Pd2MnAl [P4/mmm] by r2SCAN meta-GGA -> E$_{form}$ -0.71 eV atom⁻¹
gadolinium scandate (001)/InGaP$_{2}$(100) [zincblende (110)] heterojunction by r²SCAN+rVV10 with HSE06 band edges (remark: 4f levels left out) -> valence band offset ΔE$_{v}$ (positive if lower in InGaP$_{2}$) -2.39 eV, conduction band offset ΔE$_{c}$ (positive if lower in InGaP$_{2}$) 2.12 eV
NaCu$_{2}$HfCl$_{8}$ (sodium copper hafnium chloride) [P-1, No. 2] by r²SCAN+U+rVV10 -> maximum spin moment within an atomic sphere 0.33 Bohr magnetons
cubic CdSe [F-43m, No. 216] by r²SCAN+rVV10 -> density 5.60 g/cc, energy above the convex hull of competing phases -376 meV per atom, cohesive energy per atom 2.74 eV atom⁻¹; vs expt.: density 5.66 g/cm³ (zinc blende); CdSe (P63mc): cohesive energy 484 kJ/mol (heats of formation)
LuHSe [P-6m2, No. 187] by r2SCAN meta-GGA -> absolute value of eQV_zz/h at the hydrogen nucleus 0.036 MHz, highest NQR transition frequency for H 0.027 MHz, EFG tensor eigenvalue V$_{zz}$ for Se 5.37 ×10²¹ V/m², Se quadrupolar asymmetry parameter η$_{Q}$ 0.00
hcp Gd [P63/mmc] by BEEF-vdW -> a-axis lattice constant 3.646 angstrom, c lattice constant 5.858 angstrom; vs expt.: a = 3.63, c = 5.78 Å (hcp, 298 K)
intermetallic YbZn$_{2}$ [Imma, No. 74] by r2SCAN meta-GGA -> DOS at E$_{F}$ with SOC 1.41 per eV per atom
intermetallic TiCo$_{2}$Sn [P4/mmm, No. 123], (001) biaxial strain, ε = -1% by mBEEF -> total magnetic moment per atom 0.52 μB/atom; vs expt.: unstrained TiCo2Sn (Fm-3m): saturation moment per atom 0.48 μB
Am2Ti2O7 [Cmc21] by r2SCAN meta-GGA -> calculated direct band gap 0.54 eV, calculated band-gap energy (incl. SOC) 0.35 eV
Rb$_{2}$GeTe$_{3}$O$_{12}$ [R-3m, No. 166], NM calculation by r²SCAN+U -> mean atomic volume 13.9 Å3/atom
intermetallic Sr$_{2}$Zn$_{5}$Sn [Cmcm, No. 63] by r2SCAN meta-GGA -> plasma frequency 3.28 eV, rms band velocity at the Fermi level 3.87 ×10⁵ m/s, ρλ 19.7 ×10⁻¹⁶ Ω m², ω$_{p}$,min 2.71 eV, maximum plasma frequency 3.75 eV, electrical resistivity times electron mean free path (ρ·λ) for transport along the best axis 15.6 ×10⁻¹⁶ Ω m²
CaAg$_{2}$SiS$_{4}$ [I222, No. 23] by r2SCAN meta-GGA -> ion-clamped dielectric constant 5.95, vibrational part of the static dielectric constant 8.42, real part of the refractive index 2.44, Δn 0.235, reflectance in the transparent region below the gap 0.175, electronic polarizability 25.2 Å³ per formula unit
MnAu$_{2}$Cl$_{8}$ (manganese gold chloride) [C2/c, No. 15] by r²SCAN+U+rVV10 -> energy above the hull (EAH) 0.0 meV per atom, density 4.37 g/cc, ΔE$_{f}$ with SOC -0.747 eV atom⁻¹
AuPCl$_{4}$ [P2$_{1}$/c, No. 14] by r²SCAN with spin–orbit coupling -> valence-band spin-splitting energy 0.00 meV, spin-splitting parameter α of the valence band 0.00 eV Å, spin splitting of the conduction band 0.00 meV, conduction band spin splitting parameter α$_{c}$ 0.00 eV Å
FeNbF$_{6}$ (iron niobium fluoride) [P-1, No. 2] by r²SCAN+U -> valence-band hole effective mass at an angle of 38° to the reciprocal axis c* 3.6 mₑ, hole effective mass at 21° from the a* axis 14 mₑ, hole effective mass at 9° from the b axis 19 mₑ
intermetallic MgRuAl$_{4}$ [Pmma, No. 51] by r2SCAN meta-GGA -> rigidity modulus 65.7 GPa, Young's modulus of elasticity 162 GPa, Poisson's ratio (μ) 0.23, density 3.96 g/cc, inverse volume compressibility 96.8 GPa, universal elastic anisotropy index 0.42
Sr2Pt2Al [Fdd2] by r2SCAN meta-GGA -> absorption cross section per particle volume (C$_{abs}$/V) for a small sphere immersed in water, 400 to 700 nm 28 μm²/μm³, absorption cross section per particle volume (C$_{abs}$/V) for a small sphere immersed in water, 700 to 1350 nm 5.5 μm²/μm³
CaLaFeSbO6 [P1], (1-11) surface, ending in O over FeSb and, on the other side, ending in O over O and La by r²SCAN+U -> average surface formation energy 1.08 J/m2, occupied surface-state energy referenced to the valence band top 0.27 eV, unoccupied surface-state position below the conduction band edge 0.99 eV, directionally averaged mean tensile surface stress f 0.8 N/m
selenium(10-10)/potassium magnesium fluoride (110) heterojunction by r²SCAN+rVV10 with HSE06 band edges -> valence band offset ΔE$_{v}$ (positive if lower in KMgF$_{3}$) 5.19 eV, conduction band offset ΔE$_{c}$ (positive if lower in KMgF$_{3}$) -3.04 eV
Ca$_{2}$SnO$_{4}$ (calcium tin oxide) [Pbam, No. 55] by r2SCAN meta-GGA -> mean static relative permittivity ε$_{s}$ 11.6, mean energy ⟨ħω⟩ of the polar phonon modes 67 meV, mean phonon energy 41 meV
intermetallic NaCu$_{2}$ [Fd-3m, No. 227] by r²SCAN+SOC -> mean density of states in a window of roughly ±0.2 eV centred on E$_{F}$ 0.263 states/eV per atom
ZrVO$_{4}$ (zirconium vanadium oxide) [I4$_{1}$/a, No. 88], (001) surface, terminated by 2 O, with ZrV beneath, from the bulk band edges by r²SCAN+U -> surface ionization potential 5.59 eV
ZnSeO3 [Pnma], F on O's site, site 8d at 0.19 0.08 0.37, in the growth that favours it most by r²SCAN with HSE06 band edges -> E$_{f}$(q = +1, E$_{F}$ = E$_{VBM}$) -0.85 eV, E$_{f}$(q = 0, E$_{F}$ = E$_{VBM}$) 1.69 eV, E$_{f}$(q = -1, E$_{F}$ = E$_{VBM}$) 4.98 eV
Pt$_{2}$Sc$_{2}$O$_{7}$ (platinum scandium oxide) [Fd-3m, No. 227] by r2SCAN meta-GGA -> E$_{form}$ -2.15 eV atom⁻¹